Simulation summary

DD-RSH-CAM run on post-perovskite MgGeO3, -2% biaxial strain in the (010) plane finished: computed smallest direct gap = 6.969 eV [measured: unstrained MgGeO3 (Pbca): optical gap = 5.68 eV (polycrystal, 295 K, diffuse reflectance)]
HSE06 run on Sr2GeO4 [P21/c] finished: computed smallest direct gap = 5.489 eV
TASK run on monoclinic Au1 Ir1 S4 [P2/m], +2.25% biaxial strain in the (001) plane, other dimensions held finished: computed smallest direct gap = 1.146 eV
rVV10 run on monoclinic Ga2 S1 Se2 [Cm] finished: computed smallest direct gap = 0.566 eV
HISS run on Cd2Zn3SSe4 [R3m], -3% biaxial strain in the (11-20) plane finished: computed smallest direct gap = 2.316 eV, energy relative to the unstrained cell = 15.44 meV/atom, mean in-plane stress, positive in tension = -3.394 GPa
HSE06 run on Sr2SiO4 [Fddd], (010) surface, 7.6 Å film finished: computed smallest direct gap = 3.573 eV
PBEsol run on CsYSeTe [R3m], on the lattice of CsAcSeTe finished: computed smallest direct gap = 2.133 eV
HSE06+D3 run on B2ClBr5 [Pm], at 8 GPa finished: computed smallest direct gap = 4.241 eV
M06-SX run on Pb3Zr2SnO9 [P3m1] finished: computed smallest direct gap = 4.484 eV
r2SCAN+rVV10 run on orthorhombic ordered Sc0.75Ga0.25N [Cmmm] finished: computed smallest direct gap = 0.878 eV
rVV10 run on CsYSnCl6 [P312], -0.75% biaxial strain in the (0001) plane finished: computed smallest direct gap = 3.932 eV
evGW0@PBEsol run on orthorhombic F5 I1 [Cmc2_1], at 2 GPa finished: computed smallest direct gap = 8.697 eV
r2SCAN+rVV10 run on trigonal Ni1 O6 Sr1 Te1 [P312] finished: computed smallest direct gap = 1.733 eV
HSE06 run on tetragonal Al2 In1 P3 [I-4m2], +1% uniaxial strain along [001] finished: computed smallest direct gap = 2.559 eV
vdW-DF-C09 run on rhombohedral ordered Sn0.5Ge0.5S0.5Te0.5 [R3m], +1.6% biaxial strain in the (0001) plane finished: computed smallest direct gap = 0.201 eV
rSCAN run on (10-11)-oriented trigonal Be2 Ca1 P2 surface [P-3m1], 8.7 Å film finished: computed smallest direct gap = 1.404 eV
AM05 run on hexagonal Ag2 O4 Pb1 Sn1 [P-6m2] finished: computed smallest direct gap = 0.450 eV
HSE06 run on rhombohedral ordered Mg0.4Hg0.2Zn0.4S [R3m] finished: computed smallest direct gap = 2.121 eV
MN12-SX run on r-BN finished: computed smallest direct gap = 6.303 eV [measured: BN (hexagonal (layered), P63/mmc): smallest direct gap = 6.42 eV (film, 300 K, photocurrent excitation spectroscopy)]
LDA run on tetragonal F2 O1 Sn2 [P4_2/nmc] finished: computed smallest direct gap = 2.264 eV
HSE06+D3(BJ) run on monoclinic ordered ZrS1.25Se0.75 [Pm] finished: computed smallest direct gap = 1.073 eV, hole mass (harmonic mean over directions) = 0.506 m_e
LAK run on LaSeF [R-3m] finished: computed smallest direct gap = 3.085 eV [measured: LaSeF (P4/nmm): band gap = 2.3 eV (powder, diffuse reflectance)]
M06-SX run on tetragonal Ga1 N4 P1 Zn2 [I-4], +2% biaxial strain in the (001) plane finished: computed smallest direct gap = 4.672 eV
HISS+SOC run on Cu2HgSiSe4 [I-42m] finished: computed smallest direct gap = 1.461 eV, hole mass (harmonic mean over directions) = 0.289 m_e
PBEsol run on CaRuO4 [I41/a], +1% biaxial strain in the (001) plane (remark: doubtful: the gap is so narrow that the bands may be crossed or inverted) finished: computed smallest direct gap = 0.277 eV
PBEsol+D3 run on (010)-oriented orthorhombic ordered In0.6Al0.4As0.8Sb0.2 surface [Imm2], 8.5 Å film finished: computed smallest direct gap = 0.872 eV
AM05 run on B2 BaTe, -1% biaxial strain in the (001) plane finished: computed smallest direct gap = 0.897 eV
HSE06 run on orthorhombic Ag2 Ge1 S1 Te2 [Cmc2_1], at 3 GPa finished: computed smallest direct gap = 1.072 eV
r2SCAN run on monoclinic Pb5 S7 Sn2 [C2/m], at 2 GPa (remark: doubtful: the gap is so narrow that the bands may be crossed or inverted) finished: computed smallest direct gap = 0.130 eV
LDA run on tetragonal ordered Mg0.5Hg0.5Se [I-42d] finished: computed smallest direct gap = 0.554 eV
PBEsol run on RbAlS2 [Ama2] finished: computed smallest direct gap = 3.290 eV
r2SCAN50+SOC run on trigonal Hf2 Pt1 S6 [P-3m1], +1% uniaxial strain along [11-20] finished: computed smallest direct gap = 4.577 eV